PBE+D3(BJ) run on strontiofluorite (SrF2) finished: effective mass of electrons = 0.51 m_e
r²SCAN disordered spins, mean field run on spinel CoFe2O4 (space group Fd-3m, cubic), transition: Curie finished: mean-field Curie temperature from disordered local moments = 318 K
r²SCAN run on NiVF4 (space group Cmmm, orthorhombic) finished: total magnetic moment per atom = 0.17 Bohr magnetons per atom
r²SCAN+U run on BiCrO3 (space group Pna21) finished: total magnetic moment per atom = 0.00 Bohr magnetons per atom [observed: BiCrO3 (C2/c): saturation moment per atom = 0.01 μB (in a saturating field, approximate weak net moment of antiferromagnet, below 120 K)]
Boltzmann transport at a constant relaxation time (r²SCAN's bands fitted to HSE06's, with spin-orbit coupling) run on NbCl5 (space group C2/m, monoclinic), temperature: 300, bands: hse06, doping: 19 finished: S (ne = 10¹⁹ cm⁻³, T = 300 K, constant τ) = -481 uV/K, electron inertial (conductivity) effective mass at 300 K for n = 10¹⁹ cm⁻³ = 3.48 m_e, n-type complexity factor Nv*K* at 300 K and n = 10¹⁹ cm⁻³ = 1.3, doping-optimized n-type power factor at 300 K for a 10 fs scattering time = 8.6 μW/(cm K²), (S²σ)_max for electron doping along the highest-PF axis (CRTA, τ = 10 fs, T = 300 K) = 14.7 μW/(cm K²), peak σS² along the most favorable axis relative to σS² along the least favorable axis at equal n-type doping (300 K) = 8.9
r²SCAN+rVV10 run on BaBiI (space group I4/mmm, tetragonal) finished: D_calc = 6.81 g/cm^3, cohesive energy (E_coh) = 3.57 eV atom⁻¹, Fermi-level density of states = 0.145 per eV per atom
GGA-PBE run on orthorhombic CaCl2 (space group Pnnm, orthorhombic) finished: volume = 28.9 Å^3/atom [observed: volume = 28.09 Å³/atom (diffraction)]
HSE run on O3-NaCoO2 (space group R-3m, rhombohedral) finished: theoretical bandgap = 4.10 eV
LDA run on GeInSb3Te7 (space group P3m1) finished: electronic density of states near the Fermi level (within about 0.4 eV) = 0.215 states/eV per atom
GGA-PBEsol run on GaAl3N4 (space group I-42m, tetragonal), -4.5% equibiaxial strain in (100) finished: bulk modulus K = 236 GPa
GGA-PBEsol run on Al2CGe (space group P63/mmc, hexagonal) finished: bulk modulus K = 125 GPa
r²SCAN run on MgPb2H (space group P4/nmm, tetragonal) finished: E_form = -0.05 eV atom⁻¹
r²SCAN run on Mo2Sb3O9(BO3) (space group P1, triclinic) finished: total magnetic moment per atom = 0.00 Bohr magnetons per atom
PET-OMAD-S (machine-learned potential) run on Cu3AlIn2O6 (space group C2/m, monoclinic) finished: bulk modulus K = 147 GPa
anisotropic Eliashberg theory in PBEsol run on NaSrAu4 (space group F-43m) finished: Tc obtained by solving the anisotropic Eliashberg equations = 0.0 K
r²SCAN+rVV10 run on ZrSe (space group P63/mmc, hexagonal) finished: volume = 20.2 Å^3/atom
r²SCAN run on CuGe4P3 (space group C2221, orthorhombic) finished: D_calc = 4.64 g/cm^3, cohesive energy (E_coh) = 3.78 eV atom⁻¹, Fermi-level density of states = 0.009 per eV per atom
PET-OMAD-S (machine-learned potential) run on rock-salt ZrC (space group Fm-3m), -1.5% biaxial strain in the (001) plane finished: volume = 12.4 Å^3/atom [observed: unstrained ZrC (Fm-3m): volume = 12.98 Å³/atom (298 K, diffraction)]
an optimally tuned hybrid (PBE-based, with a spin-orbit correction) run on GaSbO4 (space group P2/c, monoclinic) finished: theoretical difference between the minimum direct gap and the fundamental gap with the optimally tuned hybrid functional = 0.03 eV
r²SCAN+U run on BiCoAsO6 (space group P312, trigonal) finished: total magnetic moment per atom = 0.00 Bohr magnetons per atom
r²SCAN run on NbW (space group Pm-3m, cubic) finished: volume = 16.8 Å^3/atom
GGA-PBEsol run on K2Au3TlSb2 (space group R3m, rhombohedral) finished: volume = 28.0 Å^3/atom
r²SCAN run on Ba2Ga3Si (space group P-6m2) finished: D_calc = 5.09 g/cm^3, cohesive energy (E_coh) = 3.43 eV atom⁻¹, Fermi-level density of states = 0.52 per eV per atom
anisotropic Eliashberg theory in PBEsol run on BaCu2 (space group P6/mmm, hexagonal) finished: Tc obtained by solving the anisotropic Eliashberg equations = 0.0 K
PET-MAD-S 1.6+D3(BJ) (machine-learned potential) run on GaSe (space group P-6m2, hexagonal), 2D sheet, thickness 1 layer finished: energy of cleavage = 0.30 J/m2
PBEsol+D3(BJ) run on brucite MgH2O2 (space group P-3m1) finished: hole effective mass (harmonic mean over directions) = 1.261 m_e
r²SCAN run on ZrIrP (space group P-6m2, hexagonal) finished: D_calc = 10.49 g/cm^3, formation energy with respect to competing phases = 115 meV per atom, cohesive energy (E_coh) = 6.55 eV atom⁻¹, Fermi-level density of states = 0.42 per eV per atom
r²SCAN run on PuNi5 (space group P6/mmm, hexagonal) finished: E_form = -0.22 eV atom⁻¹
r²SCAN+rVV10 run on SnICl (space group Pnma, orthorhombic) finished: volume = 30.4 Å^3/atom
r²SCAN run on HfOs2P2 (space group P-3m1, trigonal) finished: D_calc = 13.08 g/cm^3, formation energy with respect to competing phases = 138 meV per atom, cohesive energy (E_coh) = 6.49 eV atom⁻¹, Fermi-level density of states = 0.47 per eV per atom
r²SCAN run on InAlO3 (space group R-3c, rhombohedral) finished: lowest zone-center optical phonon frequency (negative if imaginary) = -145.1 1/cm
r²SCAN run on K2CaSi4 (space group P21/m), no spin finished: D_calc = 1.96 g/cm^3, cohesive energy (E_coh) = 3.44 eV atom⁻¹